First-principles data

| Crystal | Space group | Case | Functional | Remark | Result | measured |
|---|---|---|---|---|---|---|
| (0001) VNi3 surface | No. 194 | slab thickness = 8.2 Å | DFT (PBEsol) | - | density of states within about 0.2 eV of the Fermi level 0.910 states/eV per atom | - |
| BaBiO2(NO3) | No. 8 | - | DFT (r2SCAN) | - | energy above hull 0.0 meV/atom; cohesive energy 4.40 eV/atom; density 5.49 g/cm³; formation energy with spin-orbit coupling -1.439 eV/atom | - |
| hcp Al | No. 194 | ε_[0001] = -0.8%, uniaxial | DFT (r2SCAN) | - | lattice constant c 4.594 Å; density 2.826 g/cm³ | unstrained Al (cubic, Fm-3m): density = 2.7 g/cm³ (293 K) |
| Sr2MgZn2 | No. 127 | - | DFT (r2SCAN) | - | nearest neighbours (Zn–Zn) 2.55 Å; nearest neighbours (Sr–Zn) 3.25 Å; nearest neighbours (Mg–Zn) 3.32 Å | - |
| a-Ta2O5 | - | Cl atom occupying an O site, averaged over sites, EF = E_VBM, relative to Cl2 and O2 molecules | hybrid DFT (HSE06) | this method failed its lab check; a learned potential made the glass; the carrier often lies away from the defect | formation energy (charge -1) 8.21 eV | - |
| Ca3PuTe4 | No. 123 | - | r2SCAN+rVV10 | - | nearest neighbours (Ca–Te) 3.16 Å; nearest neighbours (Pu–Te) 3.17 Å | - |
| PbBi7O8Cl8 | No. 25 | - | HSE06+D3 | - | energy of formation -1.29 eV/atom | - |
| Na14Mn2O9 | No. 147 | - | r2SCAN+U | - | site moments (Mn) 4.01 μB | - |
| MnSb3(PO4)6 | No. 1 | - | r2SCAN+U | - | field gradient Vzz (Mn) -9.87 ×10²¹ V/m²; field gradient's asymmetry (Mn) 0.13; quadrupole coupling size (Mn) 78.8 MHz; highest NQR line (Mn) 23.6 MHz | - |
| Ni4BP | No. 123 | - | mBEEF | - | volume 10.4 Å³/atom | - |
| 2H-AlN | - | vacancy–O defect pair (v_N–O_N) | PBE0 | O_N–v_N(+4) may not be converged | metastable transition level above valence band (+4/+3) 0.88 eV | - |
| TaNi4P2 | P42/mnm | - | DFT (r2SCAN) | - | reflectance (450 nm) 42 %; reflectance (550 nm) 45 %; reflectance (633 nm) 49 %; reflectance (650 nm) 49 % | - |
| (100) MgRh2Zn2 surface | No. 127 | slab thickness = 6.9 Å | r2SCAN+SOC | - | density of states within about 0.2 eV of the Fermi level 0.464 states/eV per atom | - |
| BaPuO3 | No. 221 | - | hybrid DFT (HSE06) | - | largest spin moment on one atom 3.555 μB | - |
| TiNb3Al8 | No. 99 | - | DFT (r2SCAN) | - | energy of formation -0.44 eV/atom | - |
| Sc6As2Te3S | C2/m | - | DFT (r2SCAN) | - | electrons per atom (filled shells, Te 5s) 1.7; band centre from the Fermi level (filled shells, Te 5s) -12.39 eV; electrons per atom (filled shells, Te 5p) 4.7; band centre from the Fermi level (filled shells, Te 5p) -3.99 eV; electrons per atom (filled shells, S 3p) 4.7; band centre from the Fermi level (filled shells, S 3p) -5.68 eV | - |
| TmFe2Si2 | I4/mmm | - | DFT (r2SCAN) | - | shear modulus 71.4 GPa; Young's modulus 182 GPa; Poisson ratio 0.27; density 7.37 g/cm³; hydrostatic bulk modulus 134 GPa; universal anisotropy index 0.69 | - |
| Hf3Ti2Rh3 | No. 71 | - | DFT (r2SCAN) | - | resistivity times mean free path along worst axis 35.5 ×10⁻¹⁶ Ω m² | - |
| C9H5Cl3N2O | No. 14 | - | r2SCAN+rVV10 | - | mean Bader basin volume (C) 9.1 Å³; mean Bader basin volume (H) 6.0 Å³; mean Bader basin volume (O) 14.1 Å³; mean Bader basin volume (N) 15.2 Å³; mean Bader basin volume (Cl) 29.2 Å³ | - |
| Na2AuSb | No. 63 | - | HSE06 + SOC | - | undoped Seebeck coefficient (c, 300 K) -274 μV/K; undoped Seebeck coefficient (c, 600 K) -111 μV/K; undoped Seebeck coefficient (c, 900 K) -99 μV/K | - |
| Mg14CuAl | No. 187 | - | DFT (r2SCAN) | - | permittivity at 633 nm (ε1) -34; permittivity at 633 nm (ε2) 13 | - |
| Cu2CdSnTe2S2 | No. 42 | - | DFT (r2SCAN) | - | mean distance from S to its 4 nearest neighbours 2.441 Å | - |
| C20H24Cd2Cl4N2O4 | No. 2 | - | r2SCAN + SOC | - | r2SCAN gap with the coupling 2.30 eV | - |
| Y2Zr6O15 | No. 38 | - | DFT (r2SCAN) | - | energy of formation -3.73 eV/atom | - |
| NaRu2P2 | I4/mmm | - | DFT (r2SCAN) | - | plasma frequency 4.04 eV; rms Fermi velocity 4.46 ×10⁵ m/s; resistivity times mean free path 14.6 ×10⁻¹⁶ Ω m²; lowest plasma frequency 3.86 eV; highest plasma frequency 4.13 eV; resistivity times mean free path along best axis 14.2 ×10⁻¹⁶ Ω m² | - |
| KAlSb4 | Pnma | - | hybrid DFT (HSE06) | - | volume 33.6 Å³/atom | - |
| Mg3In2Se6 | No. 166 | - | r2SCAN+rVV10 | - | shear modulus 20 GPa; Young's modulus 52 GPa | - |
| Fe3Ge | No. 225 | (110) biaxial strain, ε = +1% | DFT (LDA) | - | net moment 1.29 μB/atom | unstrained Fe3Ge (Fm-3m): saturation moment per atom = 1.323 μB (saturation magnetisation) |
| Ba2ZnSbAs | P21/m | - | r2SCAN+rVV10 | - | elastic constant (C44) 26.1 GPa; elastic constant (C55) 10.9 GPa; elastic constant (C66) 16.6 GPa; elastic constant (C15) 4.0 GPa; elastic constant (C25) -2.2 GPa; elastic constant (C35) 2.3 GPa | - |
| C16H2Br2F10N4 | No. 2 | - | hybrid DFT (HSE06) | - | theoretical band gap 2.75 eV | - |
| RbBaPuO4 | I4mm | - | r2SCAN+U | - | mean Bader basin volume (Rb) 24.6 Å³; mean Bader basin volume (Ba) 26.4 Å³; mean Bader basin volume (Pu) 14.5 Å³; mean Bader basin volume (O) 15.9 Å³ | - |
| RbZnAlAs2 | No. 67 | - | r2SCAN+rVV10 | - | energy of formation -0.54 eV/atom | - |